First-principles data

compound, space group, case, functional, remark, result, observed
orthorhombic Mg2PdBi2, Ibam, -, DFT (r2SCAN), -, visible light transmittance of a 10 nm film 49 %; hyperbolic window width 0.00 eV; mean interband ε″ (800–2500 nm) 29, -
tetragonal TaW3, P4/mmm, -, DFT (r2SCAN), -, Drude plasma frequency 6.64 eV; RMS Fermi velocity 9.10 ×10⁵ m/s; ρ_0 × λ 11.1 ×10⁻¹⁶ Ω m²; lowest free-carrier plasma energy 6.54 eV; maximum plasma frequency 6.81 eV; ρλ product along the best axis 10.6 ×10⁻¹⁶ Ω m², -
monoclinic Cu2Se, C2/m, -, rVV10, -, density ρ 6.678 g/cm³; ⟨d_NN⟩ 2.475 Å; lattice constant a 7.686 Å; lattice constant b 3.880 Å; lattice angle β of the conventional cell 98.77 degrees; average Se-site bond length (6 nearest neighbors) 2.577 Å, "Cu2Se (cubic C1, Fm-3m): density = 6.84 g/cm³"
rhombohedral In3Se2S2, R-3m, -, r²SCAN+rVV10, -, bulk modulus 42 GPa, -
tetragonal Mg2Rh5GeB2, P4/mbm, negative charge carriers (e⁻), r²SCAN with spin–orbit coupling, "The undoped crystal's own electrons and holes change the coefficient by 10 μV/K or more up to 10²¹ per cm³ at 300 K, up to 10²¹ at 600 K and up to 10²¹ at 900 K, and the second set's often at heavier doping and lower temperature too. Those values, of which some even have their sign reversed, hang on the overlap, and on giving electrons and holes the same relaxation time. r2SCAN can close a real gap", Seebeck coefficient α for a doping density of 1e+18/cm³ at 300 K 22 uV/K; Seebeck coefficient α for a doping density of 1e+19/cm³ at 300 K 22 uV/K; Seebeck coefficient α for a doping density of 1e+20/cm³ at 300 K 22 uV/K; Seebeck coefficient α for a doping density of 1e+21/cm³ at 300 K 9 uV/K, -
orthorhombic Sn3GeO8, Pmmm, -1% (010) biaxial strain, rigid-ion Morse (force field), -, strain energy 3.658 meV/atom; ⟨σ_∥⟩ (tension positive) -5.261 GPa, -
tetragonal MnAl3, P4_2/mnm, -0.8% (001) biaxial strain, MN15-L, -, total magnetic moment per atom 0.28 μB/atom, -
trigonal Cu7Ag2, P-31m, +3% [0001]/[1-100] shear strain, DFT (PBEsol), -, strain energy 1.872 meV/atom; shear component of the stress tensor 1.498 GPa, -
tetragonal SrPbBr4, P4/mmm, -, r²SCAN+rVV10, doubtful, hole eff. mass (directional harmonic avg.) 0.959 m0, -
GaAl2NP2, Cm, -, DFT-LDA, -, theoretical E_g (direct) 0.430 eV, -
triclinic C14H15O22S4Sc3, P-1, -, r²SCAN with spin–orbit coupling, -, VB spin splitting 0.00 meV; valence-band spin-splitting constant 0.00 eV Å; SOC-induced conduction-band spin splitting 0.00 meV; spin-splitting coefficient α for conduction electrons 0.00 eV Å, -
tetragonal Sc3MgRh2, P4/mmm, -, DFT (r2SCAN), -, total magnetic moment per atom 0.00 μB/atom, -
monoclinic InCl3, C2/m, at a temperature of 300 K, r²SCAN+rVV10, -, lattice component of thermal conductivity (κ_l) 2.3 W m⁻¹ K⁻¹; isotopically pure lattice thermal conductivity 2.3 W m⁻¹ K⁻¹; lattice thermal conductivity κ_L for 100 nm grains 1.7 W m⁻¹ K⁻¹; lattice contribution to the thermal diffusivity 1.6 mm²/s; C_V 1.47 MJ/(m³ K); heat-capacity-weighted anharmonic linewidth (% of frequency) 2.7, -
cubic BaSnO3, Pm-3m, Sn-on-Ba antisite defect, DD-RSH-CAM, further charges may be stable, ε(2+/0) − E_v 2.30 eV; E_c − ε(2+/0) 1.41 eV, -
double perovskite Ba2MgWO6, Fm-3m, Al on Mg's site, r²SCAN with HSE06 band edges, further charges may be stable, ε(1+/0) − E_v 3.78 eV; E_c − ε(1+/0) 0.54 eV, -
hexagonal Ti10Ge3As3, P-62m, -, DFT (r2SCAN), -, L* 76; CIELAB a* -4; CIE b* 5; C*_ab 6, -
monoclinic C10H19Br2N3, P2_1, -, hybrid DFT (HSE06), -, "theoretical smallest direct band-gap energy E_g,dir 4.16 eV; theoretical E_g (with SOC) 4.06 eV", -
hexagonal ScInCO, P6_3mc, -, DFT-LDA, -, volume per atom 13.2 Å^3/atom, -
orthorhombic TaNi2Te2, Pnma, -, r²SCAN+rVV10, -, bulk modulus 54 GPa, -
Fm-3m AgBr(100) on F-43m GaAs(100), -, -, r²SCAN+rVV10, -, work of interfacial separation 0.792 J m⁻²; shortest interfacial contact distance 2.65 Å; interface dipole Δ -0.591 eV, -
Al(100) on AgIn5Se8(001), -, -, r²SCAN+rVV10, -, shortest interfacial contact distance 2.59 Å; interface dipole Δ -0.44 eV, -
monoclinic Ti5TaC5(001) surface, C2/m, terminated by a half layer of Ti over TiC, DFT (r2SCAN), -, specific surface energy 2.72 J m⁻², -
Rb2In2As2O7, P-3m1, -, r²SCAN shifted to the HSE06 gap, -, ordinary refractive index at 589 nm 1.73; index of refraction for c-polarized light (589 nm) 1.69, -
CsK2PdO2, Pnnm, -, r²SCAN+rVV10, -, energy separation to the next valence band of the same spin 0.00 eV, -
rhombohedral YbOCl, R-3m, -, r²SCAN+rVV10, -, heat of formation -3.15 eV atom⁻¹, "formation enthalpy = -962.1 kJ/mol, or -3.324 eV/atom (powder, average of published experimental values)"
tetragonal CrFeAl, I4mm, -, DFT (r2SCAN), -, real part of the relative permittivity at 633 nm 9.3; imaginary part of the dielectric function at 633 nm 26, -
monoclinic GeTa2O6, Cc, "O-site Cl, Wyckoff site 4a, x = 0.42, y = 0.42, z = 0.08", r²SCAN with HSE06 band edges, -, emission FWHM at 300 K for hole capture in charge state 0 0.63 eV, -
cubic Mg6MnO8, Fm-3m, -, DFT (r2SCAN), -, heat of formation -2.82 eV atom⁻¹, -
Ta7Se12, C2/m, -, r²SCAN+rVV10, -, ρλ along the worst axis 130 ×10⁻¹⁶ Ω m²; spin polarization of the current 14 %, -
K5ThF9, Cmc21, -, DFT (r2SCAN), signs depend on the cell's orientation, electronic contribution to the electro-optic coefficient r33 -0.11 pm/V; electronic contribution to the electro-optic coefficient r13 0.06 pm/V; electronic contribution to the electro-optic coefficient r42 0.04 pm/V; electronic contribution to the electro-optic coefficient r23 0.04 pm/V; electronic contribution to the electro-optic coefficient r51 0.06 pm/V, -
orthorhombic LiBa4CaSi8B4O28, Fmm2, -, DFT (PBEsol), -, bulk modulus 76 GPa, -
Nb3Mo2Au, P4/mmm, -, DFT (r2SCAN), -, mean atoms-in-molecules (AIM) basin volume for Nb 14.9 Å³; mean atoms-in-molecules (AIM) basin volume for Mo 18.1 Å³; mean atoms-in-molecules (AIM) basin volume for Au 21.6 Å³, -